Calculated properties

When a C substitutional on P (C<sub>P</sub>) in α-iron tetraphosphide (space group #14) (site 4e at 0.49 0.22 0.97) is calculated with r2SCAN with HSE06 band edges, the number of unpaired electrons per defect of charge 0 is 1 and the number of unpaired electrons per defect of charge -1 is 0.00. We ran r2SCAN shifted to the HSE06 gap on the francium copper cobalt sulfide FrCuCoS<sub>2</sub> (space group #119) and found that its calculated E<sub>onset</sub> − E<sub>g</sub> is 0.44 eV, its direct absorption onset at α = 10 μm⁻¹ is 2.72 eV, its optical absorption coefficient for vertical transitions at a wavelength of 589 nm is 0.00 per μm and its ideal solar cell efficiency for a 0.5 μm thick absorber with direct absorption only is 8.8 %. We ran r2SCAN meta-GGA on the gold cadmium silicide Au<sub>5</sub>CdSi (space group #123) and found that its volume is 17.9 Å^3/atom. We ran HISS on strontium iodide (010) (space group #61) (7.6 Å film) and found that its CBM depth below vacuum is 2.37 eV. When CoInSn (space group P4mm) (at 4 GPa) is calculated with r2SCAN meta-GGA, the density of electronic states g(E) within roughly 0.2 eV on either side of the Fermi level is 0.421 states/eV per atom, the spin polarisation near the Fermi level is -5.99 % and the maximum local spin moment is 0.932 μB. When the lanthanum rhenium oxide La<sub>3</sub>Re<sub>2</sub>O<sub>9</sub> (space group #2) is calculated with r2SCAN meta-GGA, the occupation n_5d per La atom is 1.1, the occupied La 5d band centre relative to the VBM is -4.75 eV, the occupation n_4f per La atom is 0.2, the occupied La 4f band centre relative to the VBM is -3.61 eV, the occupation n_5d per Re atom is 4.5 and the occupied Re 5d band centre relative to the VBM is -5.16 eV. When the thallium barium lanthanum fluoride TlBa<sub>2</sub>LaF<sub>8</sub> (space group #119) is calculated with r2SCAN meta-GGA, the volume is 19.1 Å^3/atom. When O vacancy in KNd(SO4)2·H2O (space group P21/c) (site 4e at 0.3 0.54 0.53, in the growth that favours it most) is calculated with r2SCAN with HSE06 band edges, the defect formation energy at the valence band maximum (q = 0) is 1.76 eV and the defect formation energy at the valence band maximum (q = -2) is 12.80 eV. When a native Si interstitial (Si<sub>i</sub>) in Bi<sub>2</sub>Si<sub>3</sub>O<sub>9</sub> (space group #176) is calculated with HSE06 hybrid DFT, the (+4/+3) level relative to the valence band maximum is 2.77 eV, the (+4/+3) level's depth below the conduction band minimum is 2.32 eV, the (+3/+2) level relative to the valence band maximum is 2.82 eV, the (+3/+2) level's depth below the conduction band minimum is 2.26 eV, the (+2/+1) level relative to the valence band maximum is 3.32 eV and the (+2/+1) level's depth below the conduction band minimum is 1.77 eV. We ran r2SCAN meta-GGA on the lithium barium indium fluoride LiBaInF<sub>6</sub> (space group #163) and found that its DOS effective mass m<sub>d</sub>* of the conduction band is 0.62 mₑ, its effective density of states at the conduction band edge at 300 K is 1.2e+19 per cm³, its ΔE to next CB is 0.77 eV, its effective mass (holes) is 11 mₑ, its m<sub>dh</sub>* is 23 mₑ and its valence-band effective DOS at 300 K is 2.7e+21 per cm³. When TaWCr2 (space group Fm-3m) is calculated with HSE06 hybrid DFT, the calculated band gap is 0.00 eV. When RbTl2UCl6 (space group R3) is calculated with r2SCAN+U, the magnitude of the spin contribution to the uranium magnetic moment in the presence of SOC is 2.61 μB and the net μ<sub>spin</sub> (SOC) is 2.90 μB per formula unit. We ran PET-MAD-S 1.6 (machine-learned potential) on Ga<sub>7</sub>N<sub>5</sub>As<sub>2</sub> (space group #160) and found that its lowest zone-center optical phonon frequency (negative if imaginary) is 33.51 1/cm. When AuIn4S3 (space group Pmmn) is calculated with r2SCAN+rVV10, the bare Drude plasma energy is 2.48 eV, the smallest principal Drude plasma energy ħω_p is 1.01 eV, the first (lowest) plasmon energy is 13.99 eV, the opaque-surface solar absorptance α<sub>sol</sub> is 57 %, the visible transmittance T<sub>vis</sub> at a film thickness of 10 nm is 37 % and the width of the energy range where the principal components of Re ε differ in sign is 0.01 eV. When LN-type zinc metatitanate (11-20) (top layer 2 O, then O, from the bulk band edges) is calculated with HSE06 hybrid DFT, the CBM depth below vacuum is 3.57 eV. We ran r2SCAN meta-GGA on GdYV2O8 (space group I-4m2) and found that its occupation n_3d per V atom is 2.9, its occupied V 3d band centre relative to the VBM is -2.99 eV, its occupation n_2p per O atom is 4.8 and its occupied O 2p band centre relative to the VBM is -1.92 eV. We ran r2SCAN+U on the iron plutonium fluoride FePuF<sub>6</sub> (space group #2) and found that its energy above the convex hull is 81 meV atom⁻¹ and its density is 6.19 g/cc. When the (100) surface plane of Nb-Mo compound NbMo<sub>4</sub> (space group #12) (top layer Mo, then Mo, Mo and Mo) is calculated with r2SCAN meta-GGA, the work function Φ is 3.98 eV. We ran r2SCAN meta-GGA on the europium rhenium hydride EuReH<sub>9</sub> (space group #63) and found that its occupation n_1s per H atom is 1.1 and its occupied H 1s band centre relative to the VBM is -5.42 eV. When a Mg substitutional on Sn (Mg<sub>Sn</sub>) in stannite-type silver zinc tin sulfide (1 in 4) is calculated with DFT (PBEsol), the energy of substitution is -0.56 eV. When V5MnNi4 (space group P4/mmm) is calculated with DFT (PBEsol) (remark: doubtful), the magnetic moment is 0.10 μB/atom. We ran r2SCAN+U on the copper iron iridium oxide Cu<sub>2</sub>FeIrO<sub>4</sub> (space group #164) and found that its VB1–VB2 splitting in the spin channel of the VBM is 0.01 eV. When a hexagonal MoS<sub>2</sub> (0001)/cubic HfO<sub>2</sub> (111) stack is calculated with r2SCAN+rVV10, the work of separation is 0.364 J/m^2, the minimum atom–atom distance between film and substrate is 3.11 Å and the dipole potential step across the interface is -0.0514 eV. Experimentally, Si (Fd-3m) has a defect level above the valence band of 0.95 eV (for Cr, donor (0/+), interstitial) and a defect level below the conduction band of 0.22 eV (for Cr, donor 0/+, interstitial). We ran r2SCAN with HSE06 band edges on interstitial Cr (Cr<sub>i</sub>) in diamond cubic silicon (space group #227) and found that its (+1/0) level relative to the valence band maximum is 1.01 eV and its (+1/0) level's depth below the conduction band minimum is 0.13 eV. Experimentally, SnNb2O6 (C2/c) has a = 17.12 Å (film, 20 nm, X-ray diffraction, on the paper's own axes). When foordite tin niobate is calculated with PBE0, the unit cell dimension a is 17.134 Å, the unit-cell edge length b is 4.876 Å, the lattice parameter c is 5.589 Å and the β is 91.60 deg. We ran r2SCAN+rVV10 on Ba<sub>3</sub>SiS<sub>5</sub> (space group #140) and found that its EFG V<sub>zz</sub> (Si) is -0.55 ×10²¹ V/m² and its asymmetry parameter of the electric field gradient at Si is 0.00. When CuCa<sub>3</sub>ON<sub>2</sub> (space group #123) is calculated with r2SCAN meta-GGA, the G is 57.6 GPa, the tensile modulus is 145 GPa, the Poisson ratio (ν) is 0.26, the density is 3.64 g/cc, the bulk modulus is 98.7 GPa and the universal anisotropy index A^U is 0.34. When La3ScSe6 (space group Cmc21) is calculated with r2SCAN+rVV10, the electron effective mass along the a axis is 1.3 mₑ, the m<sub>e</sub>*[001] is 1.6 mₑ and the effective mass of electrons along the crystallographic b axis is 13 mₑ. We ran r2SCAN + SOC on B2 lead sulfide (remark: The undoped crystal's own electrons and holes change the coefficient by 10 μV/K or more up to 10²¹ per cm³ at 300 K, up to 10²¹ at 600 K and up to 10²¹ at 900 K, and the second set's often at heavier doping and lower temperature too. Those values hang on the overlap, and on giving electrons and holes the same relaxation time. r2SCAN can close a real gap. HSE06 gives these bands no gap) and found that its S (undoped, τ ∝ 1/DOS, 300 K) is -12 μV/K, its S (undoped, τ ∝ 1/DOS, 600 K) is -69 μV/K and its S (undoped, τ ∝ 1/DOS, 900 K) is -76 μV/K. When CaBiTe3 (space group C2/m) is calculated with HSE06 hybrid DFT (remark: doubtful: it relaxed to a cell whose proportions differ from the given one's by over 8%), the volume is 41.1 Å^3/atom. We ran r2SCAN meta-GGA on the yttrium platinum germanide Y<sub>5</sub>Pt<sub>2</sub>Ge<sub>5</sub> (space group #12) and found that its Fermi-level DOS projected onto Y 4d orbitals (per eV per Y atom) is 0.34, its Fermi-level DOS projected onto Pt 5d orbitals (per eV per Pt atom) is 0.21, its Fermi-level DOS projected onto Ge 4s orbitals (per eV per Ge atom) is 0.031 and its Fermi-level DOS projected onto Ge 4p orbitals (per eV per Ge atom) is 0.28. We ran r2SCAN shifted to the HSE06 gap on Ag<sub>2</sub>GeTeO<sub>6</sub> (space group #146) and found that its calculated E<sub>onset</sub> − E<sub>g</sub> is 0.75 eV, its direct absorption onset at α = 10 μm⁻¹ is 4.27 eV, its optical absorption coefficient for vertical transitions at a wavelength of 589 nm is 0.44 per μm and its ideal solar cell efficiency for a 0.5 μm thick absorber with direct absorption only is 11.7 %.